crystal; symmetry; system; functional; remark; result; measured
monoclinic intermetallic SrMg₃Zn₂; No. 12; -; r2SCAN; -; "Zn 3d PDOS per atom integrated over occupied states 10; mean energy of the filled zinc 3d states measured from the Fermi level -7.34 eV"; -
monoclinic Ag₂As₂O₇; No. 12; -; r2SCAN; -; "O 2p PDOS per atom integrated over occupied states 5.0; band center ε_2p − E_VBM of occupied O states -3.29 eV"; -
rhombohedral scandium zinc titanium oxide Sc₂ZnTiO₆; No. 148; -; r2SCAN; -; computed min. direct gap 3.402 eV; -
hexagonal strontium palladium antimonide SrPdSb; No. 194; -; PBEsol; -; lowest ω_opt(Γ) (< 0 if imaginary) 53.10 cm-1; -
hexagonal-diamond Ge; P63/mmc; electrons; r2SCAN + SOC; The undoped crystal's own electrons and holes change the coefficient by 10 μV/K or more up to 10¹⁸ per cm³ at 300 K, up to 10¹⁹ at 600 K and up to 10¹⁹ at 900 K, and the second set's often at heavier doping and lower temperature too. Those values hang on the gap, and on giving electrons and holes the same relaxation time. r2SCAN can close a real gap. HSE06 gives these bands a gap of 0.29 eV; "absolute Seebeck coefficient S(T = 300 K) at doping level N = 1e+18 cm⁻³ -114 μV K⁻¹; absolute Seebeck coefficient S(T = 300 K) at doping level N = 1e+19 cm⁻³ -106 μV K⁻¹; absolute Seebeck coefficient S(T = 300 K) at doping level N = 1e+20 cm⁻³ -94 μV K⁻¹; absolute Seebeck coefficient S(T = 300 K) at doping level N = 1e+21 cm⁻³ -37 μV K⁻¹"; -
CeIrGeO; P4/nmm; -; r2SCAN; -; volume per atom 17 Å³ per atom; -
FeCo3; Pm-3m; -; r2SCAN; -; formation energy per atom 0.0 eV per atom; -
Zn2InGaO5; P63/mmc; -; DD-r2SCANH with spin-orbit coupling; -; computed energy band gap 4.0 eV; band gap 3.16 eV (powder, diffuse reflectance)
tetragonal silver cadmium gallium telluride AgCd₂GaTe₄; No. 121; -; r2SCAN+rVV10; without LO-TO splitting; highest Γ-point phonon frequency 199 cm-1; -
tetragonal Tl₂HgGeTe₄; No. 121; -; r2SCAN + SOC; The undoped crystal's own electrons and holes change the coefficient by 10 μV/K or more up to 10¹⁹ per cm³ at 300 K, up to 10²⁰ at 600 K and up to 10²⁰ at 900 K, and the second set's often at heavier doping and lower temperature too. Those values, of which some even have their sign reversed, hang on the gap, and on giving electrons and holes the same relaxation time. r2SCAN usually makes a gap too narrow. HSE06 gives these bands a gap of 0.32 eV; "S_undoped(300 K) -166 μV K⁻¹; S_undoped(600 K) -136 μV K⁻¹; S_undoped(900 K) -130 μV K⁻¹"; -
monoclinic rubidium titanium oxide Rb₂Ti₆O₁₃; No. 12; at a temperature of 300 K; r2SCAN; -; "a-axis lattice thermal conductivity of a single 100 nm grain 2.0 W m-1 K-1; phonon thermal conductivity in the b direction inside one 100 nm grain 4.7 W m-1 K-1; grain-interior phonon thermal conductivity parallel to c at 100 nm grain size 2.8 W m-1 K-1"; -
tetragonal rhodium chromium silicide Rh₂CrSi; No. 139; -; r2SCAN; -; bulk modulus 232 GPa; -
rhombohedral intermetallic Ta₈Os(112̄0) slab; No. 148; -; r2SCAN+rVV10; -; work function 4.0 eV; -
PbNbO3; Pm-3m; -; LDA; -; volume per atom 13 Å³ per atom; -
As2O5; P212121; -; HSE06+D3; -; computed minimum direct energy gap 4.03 eV; -
WIr2Zn; P4/mmm; -; r2SCAN; -; "DOS at EF with SOC 0.45 per eV per atom; cohesion energy calculated with SO coupling 5.78 eV per atom"; -
amorphous Ni59P18Fe17Co6; -; -; r2SCAN; a learned potential made the glass; "vibrational specific heat (harmonic, T = 100 K) 0.247 J/g·K; vibrational specific heat (harmonic, T = 150 K) 0.335 J/g·K; vibrational specific heat (harmonic, T = 200 K) 0.382 J/g·K; vibrational specific heat (harmonic, T = 250 K) 0.409 J/g·K; vibrational specific heat (harmonic, T = 300 K) 0.426 J/g·K; vibrational specific heat (harmonic, T = 400 K) 0.443 J/g·K"; -
monoclinic thallium neptunium bromide TlNpBr₄; No. 15; -; r2SCAN+rVV10; -; "hole effective mass along the b axis 3.5 m₀; hole effective mass along [100] 16 m₀"; -
monoclinic InAlGa₄PAs₅; No. 8; -; PET-OMat-S (machine-learned potential); -; volume per atom 24 Å³ per atom; -
orthorhombic intermetallic Sc₆CoCu₅; No. 71; -; r2SCAN; -; "crystal density 5.34 g cm⁻³; decomposition energy (negative if stable) 11 meV atom⁻¹; atomisation energy per atom 4.30 eV per atom; electronic DOS g(EF) 0.64 per eV per atom"; -
tetragonal Nb₅Ge₃; -; -; r2SCAN; -; "plasma frequency 3.61 eV; root-mean-square Fermi velocity 4.51 ×10⁵ m/s; ρλ 17.9 ×10⁻¹⁶ Ω m²; minimum plasma frequency 3.49 eV; largest intraband plasma frequency 3.67 eV; ρλ along the most favorable axis 17.4 ×10⁻¹⁶ Ω m²"; -
Fd-3m NdPt2(110) on P6/mmm Li3N(10-10); -; -; r2SCAN+rVV10; this method failed a lab check: work of separation; W_sep 1.64 J/m2; -
a-HfSiNO (atomic ratio Hf:Si:N:O = 18.2:18.2:18.2:45.5); -; Ru incorporated on the Hf site (Ru_Hf), mean value for the sites sampled; HSE06; "this method missed its lab check in oxides; a learned potential made the glass; only 3 of 6 sites gave a value"; "vertical (Franck–Condon) 0 → +1 transition level above the VBM 0.13 eV; vertical CTL (0 → +1) depth from the CBM 4.27 eV"; -
rhombohedral bismuth gold telluride BiAuTe₂; No. 166; -; r2SCAN+rVV10; -; "energy above the convex hull 196 meV atom⁻¹; atomisation energy per atom 2.83 eV per atom; crystal density 7.18 g cm⁻³; formation energy with SOC 0.085 eV per atom"; -
LaY2Ni3In3; Amm2; -; r2SCAN; -; worst-axis resistivity scaling figure of merit ρ0 × λ 32.5 ×10⁻¹⁶ Ω m²; -
monoclinic KCm₂NbO₆; No. 12; -; r2SCAN; -; "principal EFG component Vzz at the K site 2.30 ×10²¹ V/m²; ηQ(K) 0.55; absolute value of the nuclear quadrupole coupling constant of potassium 3.36 MHz; max. NQR freq. (K) 1.76 MHz; principal EFG component Vzz at the Nb site 8.85 ×10²¹ V/m²; ηQ(Nb) 0.04"; -
tetragonal scandium manganese copper silicide ScMnCuSi₂; No. 119; -; r2SCAN; -; "elastic shear modulus 60.6 GPa; modulus of elasticity 154 GPa; Poisson's ratio σ 0.27; crystal density 4.84 g cm⁻³; hydrostatic bulk modulus 113 GPa; universal anisotropy factor AU 0.03"; -
tetragonal intermetallic CoGa₂; No. 139; -; MACE-MPA-0 (machine-learned potential); -; lowest ω_opt(Γ) (< 0 if imaginary) 99.43 cm-1; -
hexagonal intermetallic HfZrAu₂Ga₂(101̄0) slab; No. 187; outermost layer 2 Ga, subsurface HfZr; r2SCAN; -; work function 4.8 eV; -
a-Ge–As–Te–Se (9 at.% Ge, 16 at.% As, 29 at.% Te and 46 at.% Se); -; -; r2SCAN+rVV10; a learned potential made the glass; "mass per unit volume 4.793 g cm⁻³; modulus of elasticity 16.922 GPa; mean coordination number 2.377; mean nearest-neighbour bond distance 2.510 Å; formation energy per atom (E_form) -0.028 eV per atom"; -
orthorhombic Cu₄Ge₂Se₃S₃; No. 25; 1:1 superlattice; PET-OMAD-S (machine-learned potential); -; formation energy per atom -0.3 eV per atom; -
Sr4Zn; I4/mmm; -; r2SCAN; -; "atomisation energy per atom 1.79 eV per atom; crystal density 3.09 g cm⁻³"; -